First-principles data

formula & space group & case & theory & remark & result & experiment \\
\hline
Ru2Ir & Cmcm & - & DFT (r2SCAN) & - & states at the Fermi level per eV per atom of its element (Ru 4d) 0.78; states at the Fermi level per eV per atom of its element (Ir 5d) 0.66 & - \\
CeThNi$_{2}$Ge$_{2}$ & P-3m1 & - & DFT (r2SCAN) & - & magnetic moment 0.00 μB per atom & - \\
SnO$_{2}$ & Pnma & with the lattice vectors of PbO$_{2}$ & r²SCAN+rVV10 & - & theoretical smallest direct gap 1.216 eV & SnO2 (P42/mnm): band gap = 3.5 eV (n-type electrode) \\
Cs$_{2}$RbI$_{3}$ & Immm & (100) surface plane, d$_{slab}$ = 10.6 Å & DFT-PBEsol & - & surface electron affinity 1.69 eV & - \\
V$_{8}$N & P4$_{2}$/mnm & - & DFT (r2SCAN) & - & vibrational free energy (50 K) 51 meV/atom; vibrational free energy (100 K) 49 meV/atom; vibrational free energy (200 K) 39 meV/atom; vibrational free energy (298 K) 20 meV/atom; vibrational free energy (600 K) -79 meV/atom; vibrational free energy (1000 K) -267 meV/atom & - \\
6R-CaSi$_{2}$ & R-3m & - & HSE06 + spin-orbit coupling & - & undoped conductivity over relaxation time (300 K) 140 ×10¹⁸ per Ω m s; undoped conductivity over relaxation time (600 K) 140 ×10¹⁸ per Ω m s; undoped conductivity over relaxation time (900 K) 140 ×10¹⁸ per Ω m s & - \\
GaTi$_{2}$S$_{4}$ & Fd-3m & - & hybrid DFT (HSE06) & - & theoretical band gap 0.19 eV & - \\
MgPd$_{2}$In$_{3}$ & Cmcm & - & DFT (r2SCAN) & - & plasma frequency 4.37 eV; rms Fermi velocity 8.51 ×10⁵ m/s; resistivity times mean free path 22.9 ×10⁻¹⁶ Ω m²; lowest plasma frequency 2.57 eV; highest plasma frequency 6.18 eV; resistivity times mean free path along best axis 11.9 ×10⁻¹⁶ Ω m² & - \\
Co$_{2}$RuNiCu$_{3}$ & Fmm2 & I4mm atomic arrangement with 40% mixed pairs & DFT (r2SCAN) & doubtful & energy relative to the Amm2 order 18.98 meV/atom & - \\
ordered Mg$_{0.75}$Hg$_{0.25}$Se & P-43m & - & r²SCAN+rVV10 & without LO-TO splitting & highest zone-center phonon 302 cm⁻¹ & - \\
MgPt$_{3}$O$_{6}$ & Cmmm & magnesium-site vacancy, reservoirs: phases into which the host would decompose & r²SCAN with HSE06 band edges & further charges may be stable & formation energy with Fermi level at valence band top (charge 0) 2.50 eV; formation energy with Fermi level at valence band top (charge -1) 2.56 eV; formation energy with Fermi level at valence band top (charge -2) 2.79 eV & - \\
LTT La$_{2}$NiO$_{4}$ & - & - & r²SCAN+U & - & largest spin moment within a sphere 1.61 μB; mean spin splitting in the top 1 eV of filled states 0.005 eV; mean spin splitting in the bottom 1 eV of empty states 0.006 eV; best other order less best altermagnet 0.0 meV per magnetic atom & ordered moment = 1.7 μB (for Ni, roughly) \\
Cs$_{3}$Cu$_{2}$Cl$_{7}$ & Ccce & - & r²SCAN+U+rVV10 & - & field gradient Vzz (Cu) -11.4 ×10²¹ V/m²; field gradient's asymmetry (Cu) 0.13; quadrupole coupling size (Cu) 60.7 MHz; highest NQR line (Cu) 30.4 MHz & - \\
hexagonal YAlO$_{3}$ & - & - & rev-vdW-DF2 & - & formation energy -3.44 eV per atom & YAlO3 (perovskite, Pnma): formation enthalpy = -1813.4 kJ/mol (298 K) \\
Co$_{3}$F$_{8}$·2H$_{2}$O & P-1 & - & r²SCAN+U & - & energy above hull 26 meV/atom; density 3.43 g/cm³ & - \\
ThI₂Cl₂ & C2/m & - & r²SCAN+rVV10 & - & field gradient Vzz (Th) -10.4 ×10²¹ V/m²; field gradient's asymmetry (Th) 0.65; quadrupole coupling size (Th) 781 MHz; highest NQR line (Th) 219 MHz; field gradient Vzz (Cl) 4.47 ×10²¹ V/m²; field gradient's asymmetry (Cl) 0.35 & - \\